We ran PBEsol on TaGeW₂Si₂ [Amm2] and found that its volume per atom is 14.9 A^3/atom.
We ran r²SCAN+U on Zn₃Mo₂O₉ [P2₁/m] and found that its formation energy is -1.86 eV/atom.
When Rh₂ZnAuBi₈ [I4/mmm] is calculated with PET-OMat-S (machine-learned potential), the frequency of the lowest Γ-point optical mode (negative values denote imaginary frequencies) is 31.02 cm^-1.
When the (111) ZrCuSiAs surface [P4/nmm] is calculated with r2SCAN, the surface energy per unit area is 1.51 J/m².
We ran r²SCAN+rVV10 on Ba₃SnS₄ [R3m] and found that its mass density is 4.36 g/cm^3, its formation energy ΔE_cp relative to the most competing phases is 7 meV/atom and its atomisation energy per atom is 4.79 eV/atom.
We ran r2SCAN on LaRh₆Si₄ [P6̄m2] and found that its elastic shear modulus is 95.8 GPa, its Young's modulus of elasticity is 250 GPa, its transverse contraction ratio is 0.30, its mass density is 8.89 g/cm^3, its incompressibility K is 210 GPa and its A_U is 0.14.
We ran r2SCAN on ordered CuBS₁.₅Se₀.₅ [C2] and found that its lattice parameter a is 10.44 Å, its lattice constant b is 5.013 Å, its c lattice constant is 5.115 Å, its mass density is 4.567 g/cm^3, its average nearest-neighbor distance ⟨d_NN⟩ is 2.041 Å and its lattice parameter β (conventional cell) is 118.4 degrees.
When a Mg₃Nb₆O₁₁(0001) [P3̄m1]/MoTe₂(0001) [P6₃/mmc] junction is calculated with r²SCAN+rVV10 with HSE06 band edges, the hole barrier from Mg₃Nb₆O₁₁ into MoTe₂ is 0.619 eV and the electron barrier from MoTe₂ into Mg₃Nb₆O₁₁ is 0.592 eV.
When a neutral vanadium antisite on the Mo site in V₂MoAu [P4/mmm] (32-atom simulation cell, with respect to the elemental phases) is calculated with r²SCAN+D3(BJ)-ATM, the ΔE_f is -0.01 eV.
We ran r2SCAN on the (114) surface of TiRh4In3 [I4/mmm] (ending in TiRh4In3 over TiRh4In3) and found that its vacuum work function is 4.62 eV.
When La₂PH₂I [P3̄m1] is calculated with HSE06, the calculated minimum direct band gap is 2.13 eV, the bandgap calculated with spin–orbit coupling (SOC) is 1.76 eV and the calculated smallest same-k valence-to-conduction gap with SOC is 2.12 eV.
When Zn₂SiO₄ [Cmmm] is calculated with optB88-vdW, the volume per atom is 10.0 A^3/atom. Experiment gives Zn2SiO4 (R-3) a volume of 12.42 Å³/atom (diffraction).